Calculated properties

Task: estimate the HSE06+SOC result for negative charge carriers (e⁻) in Ge2N3Na (space group Cmc21).
Answer: Seebeck coefficient at 300 K (doping 1e+18 per cm³) -333 μV/K, Seebeck coefficient at 300 K (doping 1e+19 per cm³) -151 μV/K and Seebeck coefficient at 300 K (doping 1e+20 per cm³) -41 μV/K

Task: estimate the r2SCAN result for FHSr (space group P4/nmm).
Answer: nearest neighbours (Sr–F) 2.51 Å and nearest neighbours (Sr–H) 2.54 Å

Q: What does r2SCAN give for F4MgSr (space group Cmc21)?
A: The field gradient Vzz (Sr) is 8.78 ×10²¹ V/m², the field gradient's asymmetry (Sr) is 0.23, the quadrupole coupling size (Sr) is 64.7 MHz, the highest NQR line (Sr) is 10.7 MHz, the field gradient Vzz (Mg) is -0.168 ×10²¹ V/m² and the field gradient's asymmetry (Mg) is 0.26.

Task: estimate the HSE06 result for F6LiMoV (space group P-31c).
Answer: calculated band gap 3.16 eV

Task: estimate the r2SCAN result for AsBiMgO5 (space group P-1) (T/K = 600).
Answer: frequency below which heat is carried in 100 nm grains (50%) 50 cm-1 and frequency below which heat is carried in 100 nm grains (90%) 290 cm-1

Task: estimate the r2SCAN result for PdAu4In2 (space group Cmmm).
Answer: mean Bader basin volume (Pd) 17.1 Å³, mean Bader basin volume (Au) 20.8 Å³ and mean Bader basin volume (In) 17.4 Å³

Task: estimate the r2SCAN result for Co4GeMn3 (space group I4/mmm).
Answer: bulk modulus 206 GPa

Task: estimate the PET-OMAD-S (machine-learned potential) result for Ag4CaSb2 (space group R-3m).
Answer: lowest optical phonon at the zone centre (negative if imaginary) 50.36 cm⁻¹

Q: What does r2SCAN give for ZnSnO2 (space group C2/m)?
A: The calculated least direct gap is 2.23 eV and the calculated band gap with spin-orbit coupling is 1.92 eV.

Q: What does r2SCAN give for Ba3In2O6 (space group I4/mmm) (uniaxially strained by -1.5% along [100])?
A: The lattice constant c is 21.71 Å, the density is 6.409 g/cm³, the mean distance to the nearest neighbour is 2.253 Å, the shortest distance from Ba to its first shell of neighbours is 2.564 Å, the longest distance from Ba to its first shell of neighbours is 2.792 Å and the mean transverse strain is 0.627 %.
When unstrained Ba3In2O6 (I4/mmm) is measured, a = 4.187, c = 21.704 Å (diffraction).

Task: estimate the r2SCAN result for Ga2Si2Y5 (space group Cmce).
Answer: permittivity at 633 nm (ε1) 1.6 and permittivity at 633 nm (ε2) 16

Q: What does r2SCAN give for AgCu2PSe4 (space group I-42m)?
A: The bulk over shear modulus is 3.25, the longitudinal sound speed is 4.04 km/s, the transverse sound speed is 1.89 km/s, the mean sound speed is 2.12 km/s, the Debye temperature is 226 K and the minimum lattice thermal conductivity is 0.56 W/(m K).

Task: estimate the PBEsol result for the Cu2Pd5Ti (100) surface (space group I4/mmm) (5.9 Å thick film).
Answer: density of states within about 0.2 eV of the Fermi level 0.568 states/eV per atom

Task: estimate the r2SCAN+SOC result for Pt3Rb2S4 (space group Fmmm).
Answer: valence spin splitting 0.00 meV, valence spin splitting coefficient α 0.00 eV Å, conduction spin splitting 0.00 meV and conduction spin splitting coefficient α 0.00 eV Å

Task: estimate the BEEF-vdW result for VO2 (space group I41/amd).
Answer: formation energy -2.34 eV/atom
As measured, V2O4 (P21/c) has a formation enthalpy of -342 kcal/mol (298 K).

Task: estimate the r2SCAN+SOC result for electrons in AgCuGeSe3 (space group Cc) (remark: The undoped crystal's own electrons and holes change the coefficient by 10 μV/K or more up to 10¹⁸ per cm³ at 300 K, up to 10¹⁹ at 600 K and up to 10²⁰ at 900 K, and the second set's often at heavier doping and lower temperature too. Those values hang on the gap, and on giving electrons and holes the same relaxation time. r2SCAN usually makes a gap too narrow. HSE06 gives these bands a gap of 0.41 eV).
Answer: highest power factor over relaxation time (300 K) 5.6 ×10¹⁰ W/(m K² s), highest power factor over relaxation time (600 K) 15 ×10¹⁰ W/(m K² s) and highest power factor over relaxation time (900 K) 23 ×10¹⁰ W/(m K² s)